DFT results

junction between β-Al0.5In0.25Ga1.25O3 and β-Al1.25In0.5Ga0.25O3 on a (010) β-Ga2O3 substrate / a dielectric-dependent hybrid+SOC / E_c(β-Al1.25In0.5Ga0.25O3) - E_c(β-Al0.5In0.25Ga1.25O3): 0.187 eV / calculated E_g(β-Al0.5In0.25Ga1.25O3): 5.17 eV / calculated E_g(β-Al1.25In0.5Ga0.25O3): 5.59 eV
CsNbB2O6 (Pmn21, no. 31) / r2SCAN meta-GGA / net spin moment: 0.00 μB per atom
GdRhO3 (Pnma, no. 62) / r2SCAN meta-GGA / largest magnetic moment from the spin density integrated over an atomic sphere: 6.84 Bohr magnetons / E(best non-AM order) − E(best AM order): -0.3 meV per magnetic atom
AlC3NS2Cl5 (P-1, no. 2) / r²SCAN+rVV10 shifted to the HSE06 gap / long-wavelength limit of the optical refractive index n_∞: 2.08 / ε_∞: 4.33 / real refractive index (589 nm): 2.12 / long-wavelength birefringence: 0.600 / optical birefringence at 589 nm: 1.207 / optical absorption edge at 1 μm⁻¹ (direct transitions only): 1.41 eV
C4H9NO2Te (P-1, no. 2) / G0W0+BSE / E_b^exc of the direct-exciton ground state: 1.726 eV / first bright exciton energy E_X: 3.355 eV / refractive index n at 589 nm with electron-hole interaction: 1.780
SnCl4·2H2O (Pbcn, no. 60) / r²SCAN+rVV10 / m*_DOS (electrons): 0.68 m_e / 300 K effective density of conduction-band states N_C: 1.4e+19 cm⁻³ / CB1–CB2 separation: 0.22 eV / hole effective mass m_h*: 2.4 m_e / hole density-of-states effective mass: 4.5 m_e / effective DOS N_v (T = 300 K): 2.4e+20 cm⁻³
Tl2CoBr2F2 (C2/m, no. 12) / r²SCAN+U+rVV10 / formation energy from the elements: -1.48 eV/atom
cubic tin(IV) oxide (Pa-3, no. 205) / PET-OMAD-S (machine-learned potential) / longitudinal wave speed c_L in a polycrystal: 6.710 km s⁻¹ / shear sound speed (polycrystalline): 3.673 km s⁻¹ / elastic-constant Debye temperature T_D: 546.3 K; vs experiment: SnO2 (P42/mnm): longitudinal speed of sound = 6.91 km/s (polycrystal, ultrasonic), Debye temperature = 570 K; SnO2 (cassiterite, P42/mnm): transverse speed of sound = 3.4 km/s
V3Ru4Ge (R-3m, no. 166) / r2SCAN meta-GGA / ratio of absorption cross-section to particle volume for a small sphere suspended in water at wavelengths of 400 to 700 nm: 6.9 μm²/μm³ / ratio of absorption cross-section to particle volume for a small sphere suspended in water at wavelengths of 700 to 1350 nm: 2.3 μm²/μm³
TlCuZrSe2S (Cmcm) / r²SCAN+SOC / VB spin splitting: 0.00 meV / k-linear spin-splitting coefficient of the valence band: 0.00 eV Å / conduction-band spin splitting Δ_c: 0.00 meV / spin-splitting coefficient α for conduction electrons: 0.00 eV Å
ZrSiC2 (R3m) / SCAN+rVV10 / cell volume per atom: 13.3 Å³ per atom
Sc5PtZn4 (P4/mmm, no. 123) / r2SCAN meta-GGA / width of the hyperbolic region: 0.00 eV / mean imaginary part of the interband dielectric function from 800 to 2500 nm: 15